Calculated properties

LiNaTe (Pnma, No. 62) by DFT (r2SCAN) (remark: without LO-TO splitting) → highest phonon wavenumber at q = 0 (without LO–TO splitting) 328 cm⁻¹
CdSeO4 (Pmn21, No. 31) by DFT (r2SCAN) (remark: without LO-TO splitting) → highest phonon wavenumber at q = 0 (without LO–TO splitting) 895 cm⁻¹
Ag3Se4Cl (R3m, No. 160) by HSEsol (remark: without LO-TO splitting) → highest phonon wavenumber at q = 0 (without LO–TO splitting) 271 cm⁻¹
GaSb by PBE+D3 (remark: without LO-TO splitting) → highest phonon wavenumber at q = 0 (without LO–TO splitting) 221 cm⁻¹ [experiment: highest zone-centre phonon = 226 cm⁻¹ (by Raman scattering, on a bulk sample)]
ZnAg2GeS4 (I-42m, No. 121) by rev-vdW-DF2 (remark: without LO-TO splitting) → highest phonon wavenumber at q = 0 (without LO–TO splitting) 351 cm⁻¹
SnGe2SeTe2 (P3m1, No. 156) by r2SCAN+rVV10 (remark: without LO-TO splitting) → highest phonon wavenumber at q = 0 (without LO–TO splitting) 183 cm⁻¹
GaK2H5 (P4/mmm, No. 123) by SevenNet-0 (machine-learned potential) (remark: without LO-TO splitting) → highest phonon wavenumber at q = 0 (without LO–TO splitting) 1423 cm⁻¹
PtTa (Pmma, No. 51), -2% axial strain in the [001] direction by hybrid DFT (HSE06) (remark: without LO-TO splitting) → highest phonon wavenumber at q = 0 (without LO–TO splitting) 179 cm⁻¹
BiTaLi2O6 (R3, No. 146) by hybrid DFT (HSE06) (remark: without LO-TO splitting) → highest phonon wavenumber at q = 0 (without LO–TO splitting) 821 cm⁻¹
HgLi2Br4 (P-42m, No. 111) by DFT (r2SCAN) (remark: without LO-TO splitting) → highest phonon wavenumber at q = 0 (without LO–TO splitting) 332 cm⁻¹
GaInO3 (R-3, No. 148) by DFT (r2SCAN) (remark: without LO-TO splitting) → highest phonon wavenumber at q = 0 (without LO–TO splitting) 660 cm⁻¹
chalcopyrite CuBSe2 (I-42d), -1.5% uniaxial strain along [110] by DFT (r2SCAN) (remark: without LO-TO splitting) → highest phonon wavenumber at q = 0 (without LO–TO splitting) 587 cm⁻¹
TaNi3AlGa (P4mm) by PET-OMat-S (machine-learned potential) (remark: without LO-TO splitting) → highest phonon wavenumber at q = 0 (without LO–TO splitting) 310 cm⁻¹
Hg2Cd2SeS2Te (Pm, No. 6) by DFT (PBEsol) (remark: without LO-TO splitting) → highest phonon wavenumber at q = 0 (without LO–TO splitting) 262 cm⁻¹
GaIn3PSb3 (Pm, No. 6), +4.5% shear deformation between [001] and [010] by DFT (r2SCAN) (remark: without LO-TO splitting) → highest phonon wavenumber at q = 0 (without LO–TO splitting) 284 cm⁻¹
GeMoCSn (P-4m2) by DFT (PBEsol) (remark: without LO-TO splitting) → highest phonon wavenumber at q = 0 (without LO–TO splitting) 612 cm⁻¹
Ti2Zr2C3 (C2/m, No. 12) by DFT (r2SCAN) (remark: without LO-TO splitting) → highest phonon wavenumber at q = 0 (without LO–TO splitting) 645 cm⁻¹
AgSbSe2F6 (C2/c) by DFT (r2SCAN) (remark: without LO-TO splitting) → highest phonon wavenumber at q = 0 (without LO–TO splitting) 665 cm⁻¹
TlAg2PO4 (I-42m, No. 121) by DFT (r2SCAN) (remark: without LO-TO splitting) → highest phonon wavenumber at q = 0 (without LO–TO splitting) 964 cm⁻¹
L11 PtPd (R-3m) by MACE-MPA-0 (machine-learned potential) (remark: without LO-TO splitting) → highest phonon wavenumber at q = 0 (without LO–TO splitting) 198 cm⁻¹
In3AsSe3 (Pmn21) by r2SCAN+rVV10 (remark: without LO-TO splitting) → highest phonon wavenumber at q = 0 (without LO–TO splitting) 247 cm⁻¹
LaAlGe (P-6m2) by PET-OMAD-S (machine-learned potential) (remark: without LO-TO splitting) → highest phonon wavenumber at q = 0 (without LO–TO splitting) 340 cm⁻¹ [experiment: LaAlGe (body-centred tetragonal, I41md): highest zone-centre phonon = 353 cm⁻¹ (single crystal, 300 K, polarised Raman)]
YBr2Cl (P1, No. 1), same cell size and shape as ScBr2Cl by r2SCAN+D3(BJ) (remark: without LO-TO splitting) → highest phonon wavenumber at q = 0 (without LO–TO splitting) 288 cm⁻¹
Rh5Zn (P4/mmm) by SevenNet-0 (machine-learned potential) (remark: without LO-TO splitting) → highest phonon wavenumber at q = 0 (without LO–TO splitting) 198 cm⁻¹